r²SCAN gives BaCa2Lu2O6 (space group Cmcm, no. 63) a calculated Eg^dir of 3.71 eV.

HSE06 predicts that Tl2ZrS3 (space group P21/m, no. 11) has a calculated Eg^dir of 1.57 eV.

HSE06 predicts that CdXe2Br2 (space group R-3m, no. 166) has a calculated Eg^dir of 4.51 eV.

HSE06 gives LiH2(BH4) (space group I41md, no. 109) a calculated Eg^dir of 8.11 eV and a mass per unit volume of 0.58 g/cm³.

HSE06 predicts that ilmenite-type potassium metaantimonate has a calculated Eg^dir of 4.56 eV.

When LiBO2 (P21/c) is measured, the optical gap is 7.56 eV (vacuum-UV transmission cutoff). PBEsol gives tetragonal lithium metaborate a calculated Eg^dir of 7.30 eV.

HSE06 gives Ba5O4(O2) (space group Cm, no. 8) a calculated Eg^dir of 3.57 eV.

As measured, LiTaO3 (R3c) has a smallest direct gap of 4.9 eV (298 K), a band gap of 4.7 eV and a density of 7450 kg/m³ (single crystal, trigonal 3m). PBE0 gives ilmenite-type lithium tantalate a calculated Eg^dir of 6.96 eV, a calculated electronic band gap Eg with SOC included of 6.92 eV and a mass per unit volume of 6.96 g/cm³.

r2SCAN+rVV10 gives RbSnCl3 (rubidium tin trichloride) (space group Pna21, no. 33) a calculated Eg^dir of 2.43 eV.

HSE06 predicts that B4AsP3 (space group P-43m, no. 215) has a calculated Eg^dir of 1.91 eV.

r2SCAN+U predicts that TiCl3 (titanium trichloride) (space group P-1, no. 2) has a calculated Eg^dir of 1.83 eV.

HSE06 gives Rb2InBrCl2 (space group P4/nmm) a calculated Eg^dir of 2.55 eV.

r2SCAN+rVV10 gives SrEuMgH6 (space group P3m1, no. 156) a calculated Eg^dir of 0.87 eV.

HSE06 gives CsMnIO6 (space group P312, no. 149) a calculated Eg^dir of 4.16 eV.

In experiments on KSbS2 (C2/c), the band gap is 1.67 eV (polycrystal, 300 K, database entry flagged as not calculated). HSE06 predicts that KSbS2 (space group C2/c) has a calculated Eg^dir of 2.33 eV.

HSE06 predicts that B4N4H3F3 (space group R3) has a calculated Eg^dir of 6.15 eV.